Computed values

Q: What does r2SCAN meta-GGA give for Y2MnS4 (space group #227)?
A: The elastic shear modulus is 27 GPa and the elastic modulus is 71 GPa.

Q: What does DFT (PBE) give for LiAuO (space group #139)?
A: The lowest optical phonon frequency at Γ (imaginary shown as negative) is 55.92 cm⁻¹.

Task: estimate the PET-MAD-S 1.6 (machine-learned potential) result for Mg3Sb2 (space group P-3m1).
Answer: cell volume per atom 26 Å^3/atom
In experiments on it, the volume is 26.18 Å³/atom (diffraction).

Task: estimate the r2SCAN+rVV10 result for ZrNCl (space group #198).
Answer: cell volume per atom 16 Å^3/atom
Experimentally, ZrNCl (R-3m) has a volume of 17.29 Å³/atom (diffraction).

Task: estimate the DFT (PBEsol) result for LaNi9Si4 (space group #140).
Answer: formation energy from the elements -0.6 eV per atom

Task: estimate the r2SCAN+rVV10 result for Rb2SnI2Br4 (space group #87).
Answer: theoretical density 4.40 g/cm³, energy above the lowest-energy combination of other phases 9 meV per atom and E_coh 2.81 eV per atom

Task: estimate the DFT (PBE) result for Li2SnSe3 (space group #9).
Answer: net magnetic moment μ 0.0 Bohr magnetons per atom

Q: What does DFT-LDA give for B2 LuIr (space group Pm-3m)?
A: The cell volume per atom is 18 Å^3/atom.
Experiment gives it a volume of 18.50 Å³/atom (diffraction).

Task: estimate the r2SCAN+D4 result for (POBr3)(Br2) (space group P21/m).
Answer: cell volume per atom 34 Å^3/atom

Q: What does r2SCAN+rVV10 give for Ca2IrZn3 (space group #166)?
A: The net magnetic moment μ is 0.0 Bohr magnetons per atom.

Task: estimate the r2SCAN+rVV10 result for ordered CsTlI0.5Br1.5 (space group #166).
Answer: net magnetic moment μ 0.0 Bohr magnetons per atom

Q: What does DFT-LDA give for LaTiNbO6 (space group Pna21)?
A: The theoretical density is 5.74 g/cm³.

Q: What does r2SCAN+rVV10 give for NaZnAsO4 (space group #173)?
A: The theoretical density is 3.97 g/cm³, the energy above the lowest-energy combination of other phases is 15 meV per atom and the E_coh is 4.19 eV per atom.

Q: What does r2SCAN meta-GGA give for Sc3Ru2C3 (space group Cmcm)?
A: The formation energy from the elements is -0.2 eV per atom.

Q: What does DFT (PBE) give for Li10Si2As (space group #166)?
A: The formation energy from the elements is -0.4 eV per atom.

Task: estimate the r2SCAN with independent particles and HSE06's gap, where absorption reaches 1 per μm result for YSBr (space group #59) (remark: 0.33 eV above the gap).
Answer: photon energy at which the absorption coefficient reaches 1 μm⁻¹ 4.25 eV

Task: estimate the r2SCAN meta-GGA result for Ca3La2YO3(BO3)3 (space group #1).
Answer: formation energy from the elements -3.3 eV per atom

Task: estimate the r2SCAN meta-GGA result for La3O3(BO3) (space group Cmc21).
Answer: calculated electronic band gap 2.8 eV

Task: estimate the RPBE result for a (110)-oriented surface of tetrataenite (NiFe) (slab thickness = 5.2 Å).
Answer: work function Φ 4.5 eV

Task: estimate the PET-OMat-S (machine-learned potential) result for B2AlPSb2 (space group #119).
Answer: lowest optical phonon frequency at Γ (imaginary shown as negative) 72.20 cm⁻¹

Task: estimate the r2SCAN meta-GGA result for CaSb2 (space group P21/m).
Answer: theoretical density 5.34 g/cm³, energy above the lowest-energy combination of other phases 11 meV per atom, E_coh 3.11 eV per atom and electronic DOS g(EF) 0.09 per eV per atom

Task: estimate the DFT (PBEsol) result for ordered Sc0.5In0.5N (space group #115) ((001) biaxial strain, ε = +1%).
Answer: elastic modulus C33 151.8 GPa, elastic modulus C44 62.29 GPa, total energy per atom referenced to zero strain 1.046 meV per atom, average in-plane normal stress (+ tensile, − compressive) 1.207 GPa, Poisson's ratio (Voigt–Reuss–Hill average) 0.354 and vL (polycrystal) 6.112 km s⁻¹

Q: What does DFT (PBEsol) give for AlB2-type YB2 (space group #191) (3 GPa)?
A: The mean density of states in a window of roughly ±0.2 eV centred on EF is 0.330 states/eV per atom, the average Fermi velocity is 5.985 10⁵ m/s, the direction-averaged Drude plasma frequency is 5.316 eV, the unscreened plasma energy in the basal plane is 5.543 eV, the ħω_p,c is 4.829 eV and the ρ × λ (directional average) is 11.08 10⁻¹⁶ Ω m².

Q: What does r2SCAN meta-GGA give for Sr2SI2 (space group P-3m1)?
A: The theoretical density is 3.97 g/cm³, the energy above the lowest-energy combination of other phases is 39 meV per atom and the E_coh is 3.93 eV per atom.